Simulation summary

Crystal  Space group  System  measured  Functional  Remark  Volume [Å³ per atom]
cubic Rb2GeVF6  Fm-3m, no. 225  -  -  r2SCAN+U  -  16
monoclinic PdSe2O5  C2/c, no. 15  -  volume 14.49 Å³/atom (193 K, diffraction)  r2SCAN+rVV10  -  14
LaNiZnSi  R3m  -  -  DFT-HSE06  -  19
tetragonal Sn6CoLa  P4/mmm, no. 123  at 0.5 GPa  -  PET-OMat-S (machine-learned potential)  -  27
monoclinic AgLa2P2O  C2/m, no. 12  -  -  DFT-r2SCAN  -  21
Sr2Ti2Sb2OF2  I4/mmm  -  -  DFT-r2SCAN  -  20
zircon (ZrSiO4)  -  -  volume 10.90 Å³/atom (diffraction)  DFT-HSE06  -  11
monoclinic Sn10Ca3Sr3  C2, no. 5  -  -  DFT-PBEsol  -  29
tetragonal AlIn2Mn5  I4/mmm, no. 139  -  -  rVV10  -  15
orthorhombic Zn5Pt3Y2  Cmc21, no. 36  -  -  DFT-r2SCAN  -  18
monoclinic Np2UCs2Te6  C2/m, no. 12  -  -  r2SCAN+rVV10  -  43
rhombohedral Ge3N2  R-3m, no. 166  -  -  PET-OMat-S (machine-learned potential)  -  13
tetragonal Al8Fe4U  I4/mmm, no. 139  -  -  DFT-r2SCAN  -  15
hexagonal indium(II) telluride (InTe)  P63/mmc, no. 194  -  InTe (Fm-3m): volume 29.22 Å³/atom (diffraction)  r2SCAN+rVV10  -  30
selenospinel Rh2CuSe4  -  -2.25% (100) biaxial strain  -  MACE-MPA-0 (machine-learned potential)  -  20
tetragonal Al5PtCu4  P4/mmm, no. 123  -  -  MACE-MPA-0 (machine-learned potential)  -  14
tetragonal Pd2Ti2ZrHf  I4/mmm, no. 139  80% unlike-species pairs, I4/mmm ordering  -  SevenNet-0 (machine-learned potential)  -  18
full-Heusler MnFe2Ge  -  -  -  DFT-r2SCAN  -  12
trigonal ZrP2O6F2  P-3m1, no. 164  -  -  HSE06+D3  -  14
Nb2Cu  P21/m  -  -  DFT-PBEsol  -  15
Hf4TaN4  I4/m  -  -  DFT-HSE06  -  12
monoclinic Cu2Pd6Fe  C2/m, no. 12  -  -  DFT-r2SCAN  -  14
rhombohedral indium gallium zinc oxide (InGaZnO4)  R3m, no. 160  +1% (10-10) biaxial strain  -  PET-MAD-S 1.6 (machine-learned potential)  -  12
monoclinic Ge6SnSi3C6  Pm, no. 6  +1% (001) biaxial strain  -  DFT-r2SCAN  -  14
orthorhombic Ca2BiO6As  Cmc21, no. 36  -  volume 14.75 Å³/atom (diffraction)  DFT-r2SCAN  -  15
tetragonal Rh4ScLa2Ge3  P-4m2, no. 115  -  -  DFT-r2SCAN  -  19
cubic Zn3CoEu  Pm-3m, no. 221  at 15 GPa  -  DFT-PBEsol  -  16
cubic Mn5Sc  F-43m, no. 216  -  -  DFT (LDA)  not the ground state; doubtful  12
monoclinic Ni10PtFe  C2/m, no. 12  [010] axis strained uniaxially by -2.4%  -  DFT-HSE06  -  12
tetragonal Sn4Ag3MgSr2  P-4m2, no. 115  -  -  DFT-r2SCAN  -  26
orthorhombic AlPd7Ag  Imm2, no. 44  -  -  DFT-r2SCAN  -  15
tetragonal SnCdRh  P4/nmm, no. 129  -  -  DFT-r2SCAN  -  20